Calculated properties

Task: estimate the r²SCAN result for MoAl3 (C2/m).
Answer: Mo 4d PDOS per atom integrated over occupied states 5.8, centre of gravity of the occupied Mo 4d states with respect to the Fermi energy -2.21 eV, Al 3p PDOS per atom integrated over occupied states 2.1 and centre of gravity of the occupied Al 3p states with respect to the Fermi energy -4.03 eV

Q: What does r2SCAN+U give for rhombohedral K2CoO6H6 (R-3, rhombohedral)?
A: The site-averaged Co spin moment (incl. induced contributions) is 1 μ_B.

Experimentally, CaSnO3 (Pnma) has a surface ionisation energy of 8.207 eV (film, 17 nm, in situ UPS).
Q: What does r²SCAN give for the (0001) surface of CaSnO3 (R-3) (ending in Ca over 3 O, from the bulk band edges)?
A: The surface ionization energy is 4.45 eV.

Task: estimate the r²SCAN result for trigonal strontium zincate (P3121, trigonal) (at 300 K).
Answer: median mean free path (MFP) of heat-conducting phonons 3.6 nm, median phonon group velocity (heat-carrying modes) 2.0 km s⁻¹ and median relaxation time of heat-carrying phonons 1.9 ps

Task: estimate the HSE result for monoclinic HfAg2Ba2Se5 (C2/m, monoclinic).
Answer: energy cost of the most favourable interchange of two atoms of different species 0.94 eV

Task: estimate the r2SCAN+rVV10 result for tetragonal FeSrGe (P4/nmm, tetragonal).
Answer: principal EFG component Vzz at the Sr site 1.84 ×10²¹ V/m², quadrupole asymmetry parameter for strontium 0.02, modulus of the strontium nuclear quadrupole coupling e²Qq/h 13.6 MHz, Sr NQR frequency ν_NQR (highest line) 2.26 MHz, principal EFG component Vzz at the Fe site -0.55 ×10²¹ V/m² and quadrupole asymmetry parameter for iron 0.11

Q: What does r2SCAN+D3(BJ) give for C3H20N4S10 (Fmm2) (at 1 GPa) (remark: without LO-TO splitting)?
A: The maximum zone-center phonon frequency (no LO-TO splitting) is 3202 cm-1.

Q: What does r²SCAN give for D88 Zr5Si3 (10-10)?
A: The specific surface energy is 2.16 J/m^2.